Calculated properties

At the r2SCAN+U level, KCrF3 (space group C2/m) shows a bulk modulus of 55 GPa.

In the lab, WC (P-6m2) shows a bulk modulus of 384 GPa (WC type). At the revTPSS level, hexagonal tungsten carbide shows a bulk modulus of 406 GPa.

According to r2SCAN meta-GGA, N9Sc5Zr2 (space group No. 123) has a bulk modulus of 184 GPa.

At the r2SCAN meta-GGA level, BaSn4Sr (space group No. 10) shows a bulk modulus of 38 GPa.

At the PET-OMat-S+D3(BJ) (machine-learned potential) level, AlSI (space group Pmn21) shows a bulk modulus of 18 GPa.

At the GFN1-xTB (tight binding) level, Mo2S5SeTi (space group No. 156) (remark: doubtful: it relaxed to a cell whose proportions differ from the given one's by over 8%) shows a bulk modulus of 53 GPa.

At the r2SCAN meta-GGA level, Ge4Ni3RhY2 (space group No. 115) shows a bulk modulus of 138 GPa.

According to r2SCAN+rVV10, MgHg2Cd2Te5 (space group I-4m2) has a bulk modulus of 42 GPa.

At the SevenNet-l3i5 (machine-learned potential) level, PdNiSi (space group P4/nmm) shows a bulk modulus of 202 GPa.

At the r2SCAN meta-GGA level, AgAl2Y3 (space group No. 123) shows a bulk modulus of 67 GPa.

At the DFT (PBEsol) level, AlOZr3 (space group No. 63) shows a bulk modulus of 147 GPa.

According to DFT (PBEsol), Cu3S4Zr (space group No. 215) has a bulk modulus of 37 GPa.

At the PET-OMat-S (machine-learned potential) level, Ga2AlAs3 (space group Cmc21) shows a bulk modulus of 62 GPa.

According to r2SCAN meta-GGA, NSc2 (space group No. 186) has a bulk modulus of 104 GPa.

At the r2SCAN meta-GGA level, Sc2PtGa (space group P21/m) shows a bulk modulus of 94 GPa.

According to PET-OMat-S (machine-learned potential), As2NbTa (space group No. 7) has a bulk modulus of 168 GPa.

According to r2SCAN meta-GGA, Ca3Hf4O12Sr (space group No. 6) has a bulk modulus of 169 GPa.

At the DFT (PBEsol) level, Ge4Mg2S2Se3Te (space group No. 8) shows a bulk modulus of 60 GPa.

According to r2SCAN meta-GGA, Y3RhCu2 (space group P-3m1) has a bulk modulus of 87 GPa.

When FeSO4·H2O (C2/c) is measured, the bulk modulus is 45.2 GPa (high-pressure XRD). According to HSE06+D3, Reuss's bound, as under hydrostatic pressure, szomolnokite (FeSO4·H2O) (remark: D3 may have made this false) has a bulk modulus of 50 GPa.

At the PET-OMAD-S (machine-learned potential) level, CdPb4S5 (space group No. 79) shows a bulk modulus of 52 GPa.

At the r2SCAN+rVV10 level, niobium oxytribromide (space group No. 113) shows a bulk modulus of 18 GPa.

According to r2SCAN+rVV10, zircon-type tantalum borate has a bulk modulus of 306 GPa.

According to PET-MAD-S 1.6 (machine-learned potential), Ge3SiSn2 (space group No. 8) has a bulk modulus of 57 GPa.